First-principles data

We ran r2SCAN meta-GGA on ZrRhZnIn (F-43m, #216) and found that its occupation n_4d per Zr atom is 3.3, its occupied Zr 4d band center relative to the Fermi level is -2.12 eV, its occupation n_4d per Rh atom is 8.4, its occupied Rh 4d band center relative to the Fermi level is -2.36 eV, its occupation n_3d per Zn atom is 9.9 and its occupied Zn 3d band center relative to the Fermi level is -7.70 eV.
We ran r2SCAN+rVV10 on I4/mmm ZrH2(112) on P2/c InTaO4(010) (remark: this method failed a lab check: work of separation) and found that its work of separation W_sep is 2.05 J/m².
We ran r2SCAN meta-GGA on Ni3PtN (Pm-3m, #221) and found that its formation energy per atom is -0.04 eV/atom.
We ran r2SCAN+U on AgNiScF6 (P-31c, #163) and found that its B/G ratio is 3.32, its longitudinal elastic wave velocity (vl) is 4.18 km/s, its transverse sound velocity is 1.94 km/s, its Debye sound velocity vD is 2.18 km/s, its θD is 268 K and its glass limit of κ_lat is 0.76 W/mK.
We ran r2SCAN meta-GGA on RhPt4Zn5 (P4/mmm, #123) and found that its density of states at the Fermi level is 0.28 per eV per atom.
When Na(110) on Ti5Si3(10−10) (Mn5Si3 structure) is calculated with r2SCAN+rVV10, the work of separation W_sep is 1.23 J/m², the work of adhesion (limited to the metal's work of cohesion) is 0.53 J/m², the equilibrium contact angle is 0 degrees and the interfacial distance is 2.39 Å.
When LiPO3NH3 (R3, #146) is calculated with r2SCAN meta-GGA, the compression modulus is 30 GPa.
We ran HISS on Sn2Mo2S5Se3 (Cm) and found that its theoretical electronic band gap is 1.14 eV.
When beta-hafnium molybdate (C2/c, #15) is calculated with r2SCAN meta-GGA, the lowest Γ-point phonon frequency excluding acoustic modes (imaginary reported as negative) is 68.84 cm^-1.
When AgAu5 (Amm2, #38) is calculated with r2SCAN meta-GGA, the formation energy per atom is -0.03 eV/atom.
We ran vdW-DF-cx on tantalum carbide (P63/mmc, #194) and found that its formation energy per atom is -0.69 eV/atom. Measurements on TaC (Fm-3m) find a formation enthalpy of -142.7 kJ/mol (298.15 K).
When a-Co56Ge14P19Zr11 is calculated with r2SCAN meta-GGA (remark: a learned potential made the glass), the constant-volume specific heat (harmonic approximation, 100 K) is 0.219 kJ/(kg K), the constant-volume specific heat (harmonic approximation, 150 K) is 0.297 kJ/(kg K), the constant-volume specific heat (harmonic approximation, 200 K) is 0.340 kJ/(kg K), the constant-volume specific heat (harmonic approximation, 250 K) is 0.365 kJ/(kg K), the constant-volume specific heat (harmonic approximation, 300 K) is 0.381 kJ/(kg K) and the constant-volume specific heat (harmonic approximation, 400 K) is 0.398 kJ/(kg K).
When a fluorine interstitial defect in Ag2AlBS4 (I-4, #82) is calculated with the study of a defect (r2SCAN, against HSE06's band edges), the E_f(defect) at EF = (EV + EC)/2 for the most favorable chemical potentials is 1.38 eV and the formation energy of the interstitial with the Fermi level at midgap, referenced to the pure element is -2.72 eV.
When ordered Mg0.5Zn0.5O (R3m, #160) (-1% isotropic strain within the (0001) plane) is calculated with DFT (PBEsol), the lattice parameter a is 3.196 Å, the c is 31.73 Å, the density is 4.318 g/cm³, the nearest-neighbor distance averaged over all atoms is 1.963 Å, the minimum distance from Zn to its nearest neighbors is 1.964 Å and the maximum first-shell Zn–neighbour separation r_max is 1.972 Å.
We ran r2SCAN meta-GGA on CaAu11Al (C2/m, #12) and found that its D(EF) with spin-orbit interaction is 0.28 per eV per atom.
We ran r2SCAN+rVV10 on C5H10N2O7P2 (P-1, #2) and found that its theoretical electronic band gap is 4.94 eV.
We ran Boltzmann equation in r2SCAN+rVV10 on ordered Mg0.4Cd0.2Zn0.4Se (Imm2, #44) and found that its fraction of the phonon thermal conductivity carried by interband tunneling at 300 K (r2SCAN BTE) is 2.17 %, its highest-to-lowest directional ratio of lattice thermal conductivity κl at 300 K obtained by solving the BTE with r2SCAN force constants is 1.63, its lattice thermal conductivity along the least conductive direction at 300 K (BTE, r2SCAN) is 4.89 W/mK, its ⟨Γ/ω⟩ (phonon BTE, r2SCAN, 300 K) is 1.15 % and its mean phonon thermal conductivity κph at 300 K calculated using r2SCAN with van der Waals corrections is 6.5 W/mK.
When CuBe2GaS4 (I-42m, #121) is calculated with HSE06 hybrid DFT, the theoretical smallest direct gap is 3.57 eV and the theoretical SOC-corrected band gap is 3.40 eV.
We ran r2SCAN meta-GGA on YCu2Al (Fm-3m, #225) and found that its mean Y Bader volume is 14.2 Å³, its mean Cu Bader volume is 18.5 Å³ and its mean Al Bader volume is 15.1 Å³.
When a nickel atom occupying a tin lattice site in ordered ZnSnAs0.5P1.5 (C2, #5) (at the chemical potential limit most favorable to the defect) is calculated with r2SCAN with HSE06 band edges (remark: further charges may be stable), the formation energy at the VBM for charge state +2 is 2.26 eV, the formation energy at the VBM for charge state -1 is 2.34 eV, the formation energy at the VBM for charge state -2 is 3.32 eV and the formation energy at the VBM for charge state -3 is 5.04 eV.
We ran r2SCAN meta-GGA on Ba2ZnTeO6 (R-3m, #166) and found that its theoretical smallest direct gap is 2.82 eV and its theoretical SOC-corrected band gap is 2.78 eV. As measured, it has a band gap of 3.52 eV (12-layer polytype, powder, UV-visible absorption).
When La5Co2Al2 (Pbam, #55) is calculated with r2SCAN meta-GGA, the occupation n_5d per La atom is 2.4, the occupied La 5d band center relative to the Fermi level is -1.60 eV, the occupation n_4f per La atom is 0.2, the occupied La 4f band center relative to the Fermi level is -1.18 eV, the occupation n_3d per Co atom is 7.9 and the occupied Co 3d band center relative to the Fermi level is -1.59 eV.
When SrMn(AsO4)2 (C2/m, #12) is calculated with r2SCAN+U, the electric field gradient (EFG) Vzz at strontium nuclei is -8.86 ×10²¹ V/m², the (Vxx − Vyy)/Vzz at the Sr site is 0.31, the Sr quadrupolar coupling constant CQ (absolute value) is 65.4 MHz, the highest NQR transition frequency for Sr is 10.8 MHz, the electric field gradient (EFG) Vzz at manganese nuclei is -3.26 ×10²¹ V/m² and the (Vxx − Vyy)/Vzz at the Mn site is 0.24.
When Y3Mg3PdPtCu (P-6) is calculated with r2SCAN meta-GGA, the elastic stiffness C11 is 102 GPa, the elastic stiffness C12 is 53.8 GPa, the elastic stiffness C13 is 68.0 GPa, the elastic stiffness C33 is 98.0 GPa and the elastic stiffness C44 is 33.0 GPa.